Computed values

MnScInS3 in Cmcm by r2SCAN shifted to the HSE06 gap → static index of refraction (electronic only) 2.82, electronic contribution to the dielectric constant 7.96, index of refraction at 589 nm 3.26, double refraction at long wavelengths 0.032, Δn at 589 nm 0.093, photon energy at which the direct absorption coefficient reaches 1 μm⁻¹ 2.24 eV
C12H12AgK5N2O22S4 in P-1, no. 2 by r2SCAN+rVV10 → mean Bader charge on potassium atoms 0.89 e, mean Bader charge on silver atoms 0.74 e, mean Bader charge on carbon atoms 0.15 e, mean Bader charge on oxygen atoms -1.21 e, mean Bader charge on nitrogen atoms 0.26 e, mean Bader charge on hydrogen atoms 0.46 e
CaTe2 in I4/mcm, electrons by r2SCAN + SOC (remark: The undoped crystal's own electrons and holes change the coefficient by 10 μV/K or more up to 10¹⁸ per cm³ at 300 K, up to 10¹⁹ at 600 K and up to 10²⁰ at 900 K, and the second set's often at heavier doping and lower temperature too. Those values hang on the gap, and on giving electrons and holes the same relaxation time. r2SCAN usually makes a gap too narrow. HSE06 gives these bands a gap of 0.58 eV) → thermoelectric power (TEP) at 900 K with doping of 1e+18 per cubic centimetre -63 μV/K, thermoelectric power (TEP) at 900 K with doping of 1e+19 per cubic centimetre -110 μV/K, thermoelectric power (TEP) at 900 K with doping of 1e+20 per cubic centimetre -316 μV/K, thermoelectric power (TEP) at 900 K with doping of 1e+21 per cubic centimetre -198 μV/K
Sc3Se5 in P-1 by r2SCAN+rVV10 → E_form -1.81 eV atom⁻¹
AsRuTe in P2_1/c, no. 14, at 600 K by r²SCAN → phonon thermal conductivity 9.0 W m-1 K-1, κL (isotopically pure) 9.3 W m-1 K-1, phonon thermal conductivity κph in grains of size 100 nm 6.1 W m-1 K-1, thermal diffusivity α (lattice only) 4.4 mm²/s, constant-volume volumetric heat capacity ρc_v 2.04 MJ/(m³ K), Cv-weighted anharmonic phonon linewidth as % of frequency 0.54
FeSi-type manganese silicide by r²SCAN → pressure coefficient of the highest-frequency mode 3.8 cm-1/GPa, mode Grüneisen parameter γ of the highest optical phonon 1.59, minimum mode Grüneisen parameter for frequencies at or above 50 cm-1 1.05, incompressibility 187 GPa; vs observed: bulk modulus 164 GPa
In40O60 glass, substitutional ruthenium on the indium site, mean over sites, Fermi level at the valence band's top, against hcp Ru and tetragonal In by r²SCAN (remark: the same calculation in HSE06 failed its lab check; a learned potential made the glass) → defect formation energy (q = +3) -0.04 eV, defect formation energy (q = +2) -0.07 eV, defect formation energy (q = +1) 1.04 eV, defect formation energy (q = 0) 3.07 eV, defect formation energy (q = -1) 5.40 eV
sulphur in P4_2/mnm, no. 136, at 4 GPa by HSE06+D3(BJ) → calculated band gap 0.00 eV; vs observed: S (native sulfur, Fddd) at ambient pressure: band gap 2.6 eV (approximate)